Computed values

Formula, Symmetry, Case, measured, Method, Remark, Result
defect chalcopyrite cadmium indium selenide, -, -, -, PBEsol, -, mean atomic volume 28.2 Å3/atom
RuInGa2 intermetallic, "P4_2/mnm, #136", -, -, r²SCAN, -, volumetric mass density 7.80 g/cm3; decomposition energy ΔEd (compound minus competing phases) 55 meV per atom; atomization energy per atom 3.88 eV per atom; density of states at the Fermi level 0.05 per eV per atom
ZrTaIr6, Fm-3m, -, -, r²SCAN, -, volumetric mass density 19.58 g/cm3; decomposition energy ΔEd (compound minus competing phases) -9 meV per atom; atomization energy per atom 7.83 eV per atom; density of states at the Fermi level 0.47 per eV per atom
BaAlSiH, P3m1, -2.4% uniaxial strain along [0001], -, PBEsol, -, elastic modulus C33 64.62 GPa; elastic modulus C44 48.57 GPa; elastic strain energy 2.117 meV per atom; uniaxial stress σ (positive in tension) -1.332 GPa; Voigt-Reuss-Hill Poisson ratio ν_VRH 0.192; longitudinal wave speed cL in a polycrystal 5.313 km s⁻¹
Cl4O3Ta2, "C2/m, #12", -, -, r2SCAN+D4, -, E_f -2.35 eV per atom
Ga2AlP3, I-4m2, -, -, PBEsol, -, lattice parameter along the a axis 3.856 angstrom; lattice constant c 16.32 angstrom; volumetric mass density 3.550 g/cm3; average nearest-neighbor distance 2.358 angstrom
Y5C3, R-3m, -, -, "r2SCAN+rVV10, for the best-conducting or the mean polarisation", -, Epl of the lowest plasmon mode (best-conducting or average polarization) 12.59 eV
GaAl2As3 (gallium aluminum arsenide), "I-4m2, #119", "(100) surface, 10.0 Å thick film", -, PBEsol, -, surface electron affinity χ 4.53 eV
osmium(VI) oxide, "Pmmm, #47", -, -, r²SCAN, -, volumetric mass density 7.33 g/cm3; atomization energy per atom 5.22 eV per atom; density of states at the Fermi level 0.33 per eV per atom
NbMoSe4, Pmma, "sheet, 1 layer", -, r2SCAN+D3(BJ)-ATM, -, work function φ 5.64 eV
NiSiTe, "F-43m, #216", -, -, r²SCAN, -, volumetric mass density 6.44 g/cm3; decomposition energy ΔEd (compound minus competing phases) 489 meV per atom; atomization energy per atom 3.69 eV per atom; density of states at the Fermi level 0.16 per eV per atom
IrP2, P21/c, -, -, r²SCAN, -, mean atomic volume 15.3 Å3/atom
BrCl5Cs2Sn2, "Pc, #7", -, -, r2SCAN+rVV10, -, dn_avg/dP 88.66 10⁻³ per GPa; stress-optical constant C_max 95.5 per TPa; maximum acousto-optic figure of merit M2 for longitudinal waves 379.55 10⁻¹⁵ s³/kg; maximum n⁷p²/(ρv) for Brillouin scattering 1805.3 10⁻⁹ m² s/kg
LiAuS, Cmme, -, -, vdW-DF-cx, -, volumetric mass density 6.95 g/cm3
cubic sodium tetrathioantimonate, -, -, -, r2SCAN+rVV10, -, εs 12.6
Cr3Co4N2 (chromium cobalt nitride), "P6_3/mmc, #194", -, -, PBE, -, magnetic moment 0.57 μB/atom
B3N2P, "I-4m2, #119", +2% isotropic strain within the (100) plane, -, GFN1-xTB (tight binding), -, mean atomic volume 8.1 Å3/atom
Na3S3SbSe, "R3m, #160", -, -, r²SCAN, -, ε∞ 4.55; min. optical phonon freq. (Γ point) 52 cm^-1; max. Gamma-point phonon frequency (incl. LO/TO splitting) 400 cm^-1; mean wavenumber of the polar vibrational modes 66 cm^-1
Ti2CuAl, Pmmm, "(110) surface, 9.2 Å film", -, PBEsol, -, density of states N(E) averaged over approximately EF ± 0.2 eV 1.082 states/eV per atom
VTa2C3 (vanadium tantalum carbide), "P-3m1, #164", -, -, PET-OMat-S (machine-learned potential), -, frequency of the lowest Γ-point optical mode (negative values denote imaginary frequencies) 91.70 cm^-1
Cl4Cr2NiS2, "C2/m, #12", -, -, r2SCAN+rVV10, -, maximum local magnetic moment 2.72 Bohr magnetons; μ0M 0.00 T; energy gain of the FM state over the most stable alternative spin configuration -42 meV per magnetic atom
Ca2ThS3, C2/m, -, -, r²SCAN, -, hyperbolic window width ΔE 0.00 eV; chroma C* 25; CIELAB L* 41; a* value 20; b* (yellowness/blueness) -15; smallest principal plasma frequency ħω_p 3.13 eV
LaMnIn intermetallic, "Imma, #74", -, -, r²SCAN, -, volumetric mass density 6.82 g/cm3; atomization energy per atom 3.55 eV per atom; density of states at the Fermi level 0.67 per eV per atom
ZB indium(III) phosphide, -, -, electron mass = 0.078 m_e (298 K), rSCAN, -, electron effective mass 0.07 m₀
rock-salt ZrC, Fm-3m, -, -, TPSS, -, density of states N(E) averaged over approximately EF ± 0.2 eV 0.153 states/eV per atom; mean magnitude of the group velocity on the Fermi surface 5.686 10⁵ m/s
δ-Al3Ni2, "P-3m1, #164", under 6 GPa, -, EAM (force field), -, mean atomic volume 12.9 Å3/atom
tetragonal silicon(IV) sulfide, -, -, -, HSE06+D3, -, computed bandgap 3.83 eV
HgThTe, P4/nmm, -, -, r2SCAN+rVV10, -, E_f -0.88 eV per atom
lithium fluoroborate, "P3_121, #152", -, "volume = 12.67 Å³/atom (200 K, diffraction)", r²SCAN, -, mean atomic volume 12.2 Å3/atom
MnZnO3 (manganese zinc oxide), "R32, #155", -, -, r²SCAN, -, computed widest band gap in the vicinity of the Fermi level 1.844 eV; computed gap between the highest occupied and lowest unoccupied levels 1.844 eV
rutile vanadium(IV) oxide, "P4_2/mnm, #136", "double counting: fixed, kelvin: 600", -, PBEsol+DMFT at 600 K with a fixed double counting, -, "minimum of the magnetic-ion character at the VBM and at the CBM (DMFT, 0 if gapless or if the gap is set by a wide band) 0.0 %"
wurtzite CdTe, P63mc, -, CdTe (F-43m): highest zone-centre phonon = 141 cm⁻¹ (Raman scattering), PBEsol, without LO-TO splitting, highest optical phonon frequency at Γ 145 cm^-1